## monoclinic LuRbP2O7 (P21/c, no. 14)
HSE06 results
calculated direct band gap: 6.96 eV
bandgap calculated with spin–orbit coupling (SOC): 6.84 eV

## hexagonal Co4YB (P6/mmm, no. 191)
r2SCAN results
rms displacement of Y along c at 298 K: 0.075 Å
√⟨u_⊥c²⟩ of Y at 298 K: 0.079 Å
rms displacement of Co along c at 298 K: 0.068 Å
√⟨u_⊥c²⟩ of Co at 298 K: 0.072 Å
rms displacement of B along c at 298 K: 0.068 Å
√⟨u_⊥c²⟩ of B at 298 K: 0.078 Å

## tetragonal BeZnF4 (I41/amd, no. 141)
r²SCAN+U, scaled to measurement results
Mn²⁺ luminescence energy from r2SCAN+U: 2.38 eV

## rhombohedral BaAl2O7B2 (R32, no. 155), Be_B defect, at the chemical potential limit most favorable to the defect
r²SCAN with HSE06 band edges results
remark: further charges may be stable
defect formation energy at mid-gap: 1.03 eV

## monoclinic ScYTe3 (P21/m, no. 11), (0 1 0) surface, 8.4 Å thick
optPBE-vdW results
CBM depth below vacuum: 4.79 eV

## tetragonal MnSbF4 (I41/amd, no. 141)
r²SCAN+U results
formation energy: -2.21 eV atom⁻¹

## tetragonal Pt2Pd3Ni (P4/mmm, no. 123)
r2SCAN results
shear modulus G: 76 GPa
tensile modulus: 204 GPa

## BaSr2(PO4)2 (R-3m)
r2SCAN results
zz component of the Ba electric-field-gradient tensor in its principal axis system: -19.2 ×10²¹ V/m²
asymmetry parameter η of the Ba EFG tensor: 0.00
abs(C_Q) for Ba: 109 MHz
Ba NQR frequency ν_NQR (highest line): 54.7 MHz
zz component of the Sr electric-field-gradient tensor in its principal axis system: -1.53 ×10²¹ V/m²
asymmetry parameter η of the Sr EFG tensor: 0.00

## Ca2IrBiN (P4/mmm)
r2SCAN results
unscreened Drude plasma energy: 5.57 eV
minimum unscreened plasma energy over polarizations: 3.74 eV
lowest volume plasmon energy E_p: 14.53 eV
−ε′/ε″ (633 nm): 0.61
solar energy absorption of an opaque layer: 43 %

## orthorhombic Ag3PS4 (Pmn21, no. 31), N_S defect, Wyckoff position 2a at (0, 0.08, 0.6), chemical potentials most favourable to the defect
r²SCAN with HSE06 band edges results
defect formation energy at the valence band maximum (q = +2): 3.55 eV
defect formation energy at the valence band maximum (q = +1): 2.92 eV
defect formation energy at the valence band maximum (q = 0): 2.96 eV
defect formation energy at the valence band maximum (q = -1): 3.00 eV

## 2H-TaS2
r²SCAN+D3(BJ) results
remark: without LO-TO splitting
maximum zone-center phonon frequency (no LO-TO splitting): 407 cm-1
observed: highest zone-centre phonon 404 cm⁻¹ (2H, single crystal, 300 K, Raman spectroscopy)

## rhombohedral Ag8CeSe6 (R-3, no. 148)
r²SCAN shifted to the HSE06 gap results
calculated absorption onset relative to the band gap: 0.40 eV
photon energy at which the direct absorption coefficient reaches 10 μm⁻¹: 1.84 eV
direct absorption coefficient at 589 nm: 21 per μm
ideal PCE at 0.5 μm absorber thickness (direct transitions only): 21.6 %